* CuKSe (#160): r²SCAN energy of formation -0.71 eV per atom
* Ag2InSb (#187): PET-MAD-S 1.6 (machine-learned potential) lowest optical phonon at the zone centre (negative if imaginary) 60.57 cm⁻¹
* cubic perovskite AgF3Mg(210) surface: r²SCAN surface energy 0.80 J/m²
* MgZnO2 (Cm), neutral Mg vacancy (site 2 of 3), 36-atom cell: PBEsol computed widest gap near the Fermi level 1.885 eV, computed gap between filled and empty levels 0.000 eV [lab value: Mg0.5Zn0.5O (alloy): band gap 4.5 eV (film, metastable solid solution)]
* Bi2Sb4Se3Te6 (#12), ultrathin sheet, 2 layers: PBE+D3(BJ) cleavage energy 0.43 J/m²
* CNTi2 (#166): r²SCAN resistivity at 300 K 13.0 μΩ cm
* MoS6Se2W3 (#8), ultrathin sheet, 2 layers: PBE+D3(BJ) cleavage energy 0.58 J/m²
* SbScTe3 (#10), ultrathin sheet, 3 layers: PBE+D3(BJ) cleavage energy 0.42 J/m²
* CuLiS (#15): HSE06 energy of formation -0.88 eV per atom
* Br4CLu2N2 (#12): r2SCAN+D4 lowest optical vibration at Γ 51 cm⁻¹, highest vibration at Γ, with the longitudinal shift 2076 cm⁻¹
* gallium arsenide: mBJ computed band gap 1.55 eV [lab value: band gap 1.4 eV (zincblende)]
* AgAuBr4 (#14): rev-vdW-DF2 density 6.23 g/cm³, energy above competing phases 50 meV/atom
* CaCu5-type Cu5Sr: PET-OMat-S (machine-learned potential) volume 16.1 Å³ per atom [lab value: volume 16.21 Å³/atom (diffraction)]
* F6FeMg2 (#225): PBEsol volume 11.5 Å³ per atom
* Cr4O9Sr5 (#119): r²SCAN largest atomic moment 2.75 μB, magnetisation 0.00 T, lead of parallel spins over the best other order -285 meV per magnetic atom
* Ba5I4O3 (#44): DD-r2SCANH with spin-orbit coupling computed band gap 4.71 eV
* Cr5Fe3S12 (#147): r²SCAN largest atomic moment 3.64 μB, magnetisation 0.13 T, lead of parallel spins over the best other order -117 meV per magnetic atom
* CuH6LiSr2 (#221): r2SCAN+rVV10 energy of formation -0.51 eV per atom
* Sb2Ta3 (#166): PET-OMAD rise of pressure for each kelvin at fixed volume and 300 K by a learned potential 2.88 MPa/K
* Janus PtSSe (#156), ultrathin sheet, 4 layers: PBE+D3(BJ) cleavage energy 0.75 J/m²
* silver gallium telluride (#92): r²SCAN computed band gap 0.79 eV [lab value: AgGaTe2 (chalcopyrite, I-42d): band gap 1.32 eV (298 K, direct)]
* Cs3O4Sb (#217): r2SCAN+rVV10 computed band gap 3.56 eV
* HfTiO4 (I41/amd): PBE0 computed band gap 5.98 eV [lab value: HfTiO4 (orthorhombic, Pbcn): optical gap 3.42 eV (nanostructure, nanocrystalline sputtered film, allowed indirect transition, optical transmission)]
* Be3Ni5Si4 (#166): r²SCAN energy of formation -0.44 eV per atom
* scheelite-type ytterbium phosphate: r²SCAN energy of formation -3.01 eV per atom [lab value: YbPO4 (I41/amd): formation enthalpy -1937 kJ/mol, or -3.346 eV/atom (powder, 298 K, oxide-melt drop solution calorimetry)]
* Hf3Ir11Ni4Ti2 (#123): r²SCAN energy above competing phases 5 meV/atom, states at Fermi level 0.57 per eV per atom
* UTa2NbC4 (R-3m): r²SCAN density 12.83 g/cm³, energy above competing phases 0 meV/atom, cohesive energy 7.92 eV/atom, states at Fermi level 0.50 per eV per atom
* LiAs2F7 (Imm2): r2SCAN+rVV10 net moment 0.00 μB per atom
* I2LaLi (#164): r2SCAN+rVV10 density 5.66 g/cm³, energy above competing phases 40 meV/atom, cohesive energy 3.48 eV/atom, states at Fermi level 0.30 per eV per atom
* PtSr (#63): r²SCAN net moment 0.00 μB per atom
* Ga3In4Se3 (#147), no spin: r2SCAN+rVV10 density 5.92 g/cm³, cohesive energy 3.15 eV/atom, states at Fermi level 0.138 per eV per atom
* CsClF2 (R-3m): DD-r2SCANH with spin-orbit coupling excess of the least direct gap over the band gap by DD-r2SCANH 0.04 eV